Calculated properties

Within PBEsol, an indium dopant on a germanium site (In<sub>Ge</sub>) in GeSi<sub>11</sub> in #156 (1 in 4) (remark: doubtful: the moment doesn't fit the electron count, so bands are partly filled on this k-mesh) is found to have a M<sub>tot</sub> per cell of 0.555 μ_B and a highest spin magnetic moment among all atomic sites of 0.042 μ_B. AuInI4 in I-4 was studied in HSE06, where its magnetic moment per atom equals 0.00 μB/atom. Within r2SCAN, CaFeO<sub>5</sub>P in #14 is found to have a site magnetic moment (max.) of 3.64 μ_B, a magnetization of 0.00 T and an energy gain of the FM state over the most stable alternative spin configuration of -222 meV per magnetic atom. Ca2Zn2TiN4 in C2/m was studied in HSE06, where its calculated lowest direct bandgap equals 1.69 eV. NO<sub>2</sub>UYb in #62 was studied in r2SCAN (remark: the magnetic order is undecided), where its magnetic moment per atom equals 0.20 μB/atom. Within r2SCAN, KMoNbO<sub>6</sub> in #11 is found to have a density ρ of 4.33 g/cm^3 and a cohesion energy of 5.72 eV per atom. Within r²SCAN+rVV10, B2 FK is found to have a total (electronic + ionic) dielectric constant of 7.5. Experimentally, FK (Fm-3m) has a static permittivity of 5.46. hexagonal close-packed Re (at 8 GPa) was studied in EAM (force field), where its volume per atom equals 14.4 Å³ per atom. Measurements on Re (P63/mmc) at ambient pressure find a volume of 14.71 Å³/atom (diffraction). Within r2SCAN, CaN<sub>6</sub> in #2 is found to have a density ρ of 1.63 g/cm^3 and a cohesion energy of 4.54 eV per atom. When CaN6 (Fddd) is measured, the density is 2.2 g/cm³. As<sub>6</sub>Ca<sub>5</sub>Sn<sub>2</sub> in #55 (no spin) was studied in r2SCAN, where its calculated band gap E<sub>g</sub> equals 0.54 eV. AgSr in #63 (no spin) was studied in r2SCAN, where its volume per atom equals 31.6 Å³ per atom. Measurements on AgSr (Pnma) find a volume of 31.59 Å³/atom (diffraction). H<sub>7</sub>La<sub>3</sub> in #164 was studied in r²SCAN+rVV10, where its majority-minus-minority spin polarisation of the current equals 0.0 %, its root mean square Fermi velocity equals 4.02 10⁵ m/s, its lowest plasma frequency ω<sub>p</sub> along any direction equals 1.59 eV, its resistivity scaling figure of merit ρ<sub>0</sub> × λ equals 29.6 10⁻¹⁶ Ω m², its best-axis resistivity scaling figure of merit ρ<sub>0</sub> × λ equals 22.5 10⁻¹⁶ Ω m² and its resistivity–mean free path product along the least favorable axis equals 79.3 10⁻¹⁶ Ω m². Within LDA (charged gate), the Br–Ge<sub>1</sub>Si<sub>4</sub>–H film carrying 1.2×10¹³ excess electrons per square centimeter is found to have an electric-field-induced band gap shift of 148 meV and a capacitive equivalent oxide thickness (CET) of 1.52 nm. β-tin Si in #141 was studied in LDA, where its volume per atom equals 14.9 Å³ per atom. As measured, Si (Fd-3m) has a volume of 20.02 Å³/atom (298 K, diffraction). NiSc in #221 was studied in PET-OMAD-S (machine-learned potential), where its volume per atom equals 15.2 Å³ per atom. In the lab, it shows a volume of 15.94 Å³/atom (diffraction). Within r2SCAN, FeLi<sub>2</sub>NiO<sub>4</sub> in #119 is found to have a density ρ of 4.72 g/cm^3, a cohesion energy of 4.68 eV per atom and an electronic DOS g(E<sub>F</sub>) of 0.07 per eV per atom. Cr<sub>3</sub>Li<sub>2</sub>O<sub>8</sub>V in #166 was studied in r²SCAN+U, where its site magnetic moment (max.) equals 2.38 μ_B, its magnetization equals 0.00 T and its energy gain of the FM state over the most stable alternative spin configuration equals -19 meV per magnetic atom. A 2D sheet of In<sub>2</sub>S<sub>3</sub> was studied in PBE, where its calculated minimum direct band gap equals 1.279 eV. Au<sub>3</sub>NaTe<sub>2</sub> in #166 was studied in HSE06 with spin-orbit coupling, where its difference between the direct and fundamental band gaps (HSE06+SOC) equals 0.00 eV and its SOC-induced band gap narrowing (HSE06) equals 0.03 eV. Within PET-OMAD-S (machine-learned potential), AlNaSi in #129 (at 6 GPa) (remark: without LO-TO splitting) is found to have a highest Γ-point phonon frequency of 431 cm-1. FeNa<sub>3</sub>O<sub>2</sub> in #12 was studied in r2SCAN, where its site magnetic moment (max.) equals 2.57 μ_B, its magnetization equals 0.00 T and its energy gain of the FM state over the most stable alternative spin configuration equals -21 meV per magnetic atom. Within PBE, Ag<sub>2</sub>O<sub>4</sub>Sm in #88 (remark: 4f moments left out) is found to have a magnetic moment per atom of 0.09 μB/atom. CsZnGaS3 in C2221 was studied in r2SCAN, where its magnetic moment per atom equals 0.00 μB/atom. AsBiO<sub>3</sub> in #14 was studied in HSE06+D3, where its volume per atom equals 15.0 Å³ per atom. The (11-20) surface of InGaPSb in R3m (8.6 Å film) was studied in PBE+D3, where its E<sub>vac</sub> − E<sub>CBM</sub> equals 3.96 eV. A sheet of Sn4SeS7 in P3m1 (2 layers) was studied in PBE+D3(BJ), where its cleavage energy E<sub>cl</sub> equals 0.34 J m⁻². CeCoNi<sub>4</sub> in #65 was studied in r2SCAN, where its volume per atom equals 13.5 Å³ per atom. Within r²SCAN+rVV10, HfPaTe<sub>4</sub> in #10 (remark: the magnetic order is undecided) is found to have a magnetic moment per atom of 0.17 μB/atom. Within optB86b-vdW, BiCl<sub>4</sub>Ga in #8 is found to have a volume per atom of 28.7 Å³ per atom. Within PBEsol, AlNbNiRu in #99 is found to have a bulk resistivity × MFP, directional mean of 8.563 10⁻¹⁶ Ω m², a product of resistivity and electron mean free path in the ab plane of 7.806 10⁻¹⁶ Ω m², a c-axis resistivity–mean free path product of 10.62 10⁻¹⁶ Ω m², a Poisson's ratio from the Hill-averaged bulk and shear moduli of 0.355, an isotropic aggregate V<sub>P</sub> of 5.868 km/s and a transverse acoustic velocity v<sub>T</sub> in polycrystalline form of 2.785 km/s. CaGePt in #198 was studied in r2SCAN, where its density ρ equals 7.59 g/cm^3, its decomposition energy (negative if stable) equals 37 meV atom⁻¹, its cohesion energy equals 4.82 eV per atom and its electronic DOS g(E<sub>F</sub>) equals 0.19 per eV per atom. BeMnSSe in #25 was studied in BLYP (remark: not the ground state), where its magnetic moment per atom equals 1.25 μB/atom.